Computed values

Task: estimate the r²SCAN result for YCuSeS in P3m1, trigonal.
Answer: calculated band gap 1.5 eV

Task: estimate the HSE06 result for RbKO in R-3m, rhombohedral.
Answer: calculated band gap 2.9 eV

Task: estimate the GW (G₀W₀@r2SCAN) result for BaSnS2 in P2_1/c, monoclinic (start: r²SCAN).
Answer: calculated band gap 2.8 eV
As measured, BaSnS2 (P21/c) has a band gap of 2.4 eV (monoclinic).

Q: What does HSE06 with spin-orbit coupling give for AgTaO3 in R-3c, rhombohedral?
A: The calculated band gap is 3.5 eV.

Q: What does r2SCAN+U give for KBaCo2O4 in I-4, tetragonal?
A: The calculated band gap is 0.9 eV.

Q: What does PBEsol give for rock-salt SrS in Fm-3m?
A: The calculated band gap is 2.3 eV.
When SrS (Fm-3m) is measured, the band gap is 4.3 eV (rock salt, indirect).

Task: estimate the HSE06+D3 result for CuI-V.
Answer: calculated band gap 2.9 eV
In the lab, CuI (sphalerite, F-43m) shows a band gap of 2.95 eV (298 K, direct).

Task: estimate the PBEsol result for hexagonal CsCdBr3(10-10) (film 6.6 angstroms in thickness).
Answer: calculated band gap 3.2 eV
Experiment gives bulk CsCdBr3 (P63/mmc) an optical gap of 4.1 eV (experimental value quoted from earlier work).